What is the first ionization energy of aluminum? It is 578 kJ/mol.

The element silicon has a first ionization energy of 787 kJ/mol.

Tables give the first ionization energy of phosphorus as 1012 kJ/mol.

For sulfur, the first ionization energy is 1000 kJ/mol.

In the gas phase, chlorine has a first ionization energy of 1251 kJ/mol as a free atom.

The first ionization energy of the argon atom is 1521 kJ/mol.